NpRb₂S₆Y₂ [C2/m] by r²SCAN+rVV10 => EFG tensor eigenvalue Vzz for Rb -5.45 ×10²¹ V/m², electric field gradient asymmetry η at the rubidium nucleus 0.07, unsigned quadrupole coupling constant (QCC) of Rb 17.6 MHz, maximum rubidium nuclear quadrupole resonance (NQR) frequency 8.81 MHz, EFG tensor eigenvalue Vzz for Y 2.53 ×10²¹ V/m², electric field gradient asymmetry η at the yttrium nucleus 0.14
TiCoAl2 [Cmmm] by DFT-PBEsol (remark: doubtful: it relaxed to a cell whose proportions differ from the given one's by over 8%) => average DOS within approximately ±0.4 eV of the Fermi level 0.753 states/eV per atom
orthorhombic LaLuO₃ by DFT-HSE06 => computed minimum direct energy gap 6.39 eV, computed Eg^SOC 6.35 eV; vs experiment: optical gap = 5.6 eV (perovskite)
GeRhRuV [I4̄m2] by DFT-r2SCAN => mass per unit volume 10 g/cm3
monoclinic HfO₂, pair made of a La atom occupying a Hf lattice site and a Si atom occupying a Hf lattice site (La_Hf–Si_Hf) by PBE0 => metastable (+/0) donor level above the valence band 0.71 eV
MgHg2Zn3Te6 [P3m1], -1.2% uniaxial strain along [0001] by DFT-r2SCAN => volume per atom 31.5 Å³/atom
BaPdPtSb₂ [I4/mmm] by r²SCAN+rVV10 => ωp 3.72 eV, rms Fermi velocity ⟨v_F²⟩^(1/2) 5.99 ×10⁵ m/s, ρ0λ product 23.1 ×10⁻¹⁶ Ω m², smallest intraband plasma frequency 2.46 eV, largest principal value of ωp 4.21 eV, ρ0λ along the best axis 18.2 ×10⁻¹⁶ Ω m²
Ba₂CoO₆W [Fm3̄m] by DFT-HSE06 => computed minimum direct energy gap 3.67 eV, computed Eg^SOC 3.45 eV; vs experiment: optical gap = 2.6 eV (single crystal, surface photovoltage at room temperature)
Nb₂PtZn [Pmmm] by DFT-r2SCAN => unscreened plasma energy of the conduction electrons 5.87 eV, minimum unscreened plasma energy over polarizations 5.21 eV, lowest plasmon energy 14.67 eV, LSPR quality factor −ε′/ε″ (λ = 633 nm) 0.04, solar absorptance αs (opaque) 37 %, visible transmittance T_vis at a film thickness of 10 nm 21 %
GaHg₂LiSe₄ [I4̄2m], temperature: 300 by Boltzmann equation in r²SCAN+rVV10 => average lattice thermal conductivity at room temperature (r2SCAN+rVV10) 0.59 W/mK, lattice thermal conductivity along the least conductive direction at room temperature (BTE, r2SCAN) 0.49 W/mK, anisotropy factor κ_lat(max)/κ_lat(min) at room temperature from the BTE with the r2SCAN meta-GGA 1.30, mean ratio of phonon line width to phonon frequency at room temperature (DFT-BTE, r2SCAN) 6.92 %, wave-like tunneling fraction of the lattice thermal conductivity at room temperature from the Boltzmann transport equation with r2SCAN 18.21 %
Se₃Zr (130) [Cmcm], outermost layer Se, subsurface Se (out of ZrSe), Zr (out of ZrSe), Se and Se by r²SCAN+rVV10 => out-of-plane displacement of outer selenium atoms (positive away from the slab centre) -0.14 Å
CuGa₆Pd₂ [P3̄m1] by DFT-r2SCAN => optical dielectric constant (real part, 633 nm) -12, Im(ε) at 633 nm 13